Simulation summary

Formula & Space group & Functional & Result & experiment \\
\hline
Ga$_3$Co & Cmcm, no. 63 & r²SCAN & largest on-site spin moment (sphere-integrated) 0.71 Bohr magnetons & - \\
CrZnFrF$_6$ & Imma, no. 74 & r2SCAN+U & largest on-site spin moment (sphere-integrated) 2.40 Bohr magnetons; mean spin splitting ⟨ΔE$_s$⟩ of the filled bands (topmost 1 eV) 0.024 eV; average spin splitting within 1 eV above the conduction band minimum 0.012 eV; energy difference E$_{non}$-AM − E$_{AM}$ between the most stable non-altermagnetic and altermagnetic orders -0.1 meV per magnetic atom & - \\
YCoSn & P-62m & r²SCAN & largest on-site spin moment (sphere-integrated) 1.57 Bohr magnetons; energy difference E$_{non}$-AM − E$_{AM}$ between the most stable non-altermagnetic and altermagnetic orders -39 meV per magnetic atom & - \\
RuGaLi$_4$O$_6$ & C2, no. 5 & r²SCAN & largest on-site spin moment (sphere-integrated) 1.60 Bohr magnetons & - \\
Pt$_9$Co$_2$Cr & P4/mmm, no. 123 & r²SCAN & largest on-site spin moment (sphere-integrated) 3.18 Bohr magnetons & - \\
MnSrS$_2$ & Cmcm, no. 63 & r²SCAN & largest on-site spin moment (sphere-integrated) 4.01 Bohr magnetons & - \\
AgBF$_5$ & P4/n, no. 85 & r²SCAN & largest on-site spin moment (sphere-integrated) 0.39 Bohr magnetons & - \\
Fe$_6$YAs$_4$ & P$\bar{6}$m2, no. 187 & r²SCAN & largest on-site spin moment (sphere-integrated) 2.79 Bohr magnetons & - \\
(NH$_4$)$_2$Cu(PO$_3$F)$_2$·2H$_2$O & C2/m, no. 12 & r2SCAN+U+rVV10 & largest on-site spin moment (sphere-integrated) 0.79 Bohr magnetons & - \\
Ba2Fe2O5 & C2/c & r2SCAN+U & largest on-site spin moment (sphere-integrated) 3.58 Bohr magnetons; energy difference E$_{non}$-AM − E$_{AM}$ between the most stable non-altermagnetic and altermagnetic orders -149 meV per magnetic atom & BaFeO2.5 (monoclinic vacancy-ordered perovskite, P21/c): ordered moment 3.8 μB (for Fe, 300 K, neutron powder diffraction) \\
In$_5$Co$_2$Hf$_4$ & P2/m, no. 10 & r²SCAN & largest on-site spin moment (sphere-integrated) 0.92 Bohr magnetons & - \\
Fe$_3$Ba$_8$N$_8$ & C2/m, no. 12 & r²SCAN & largest on-site spin moment (sphere-integrated) 2.59 Bohr magnetons & - \\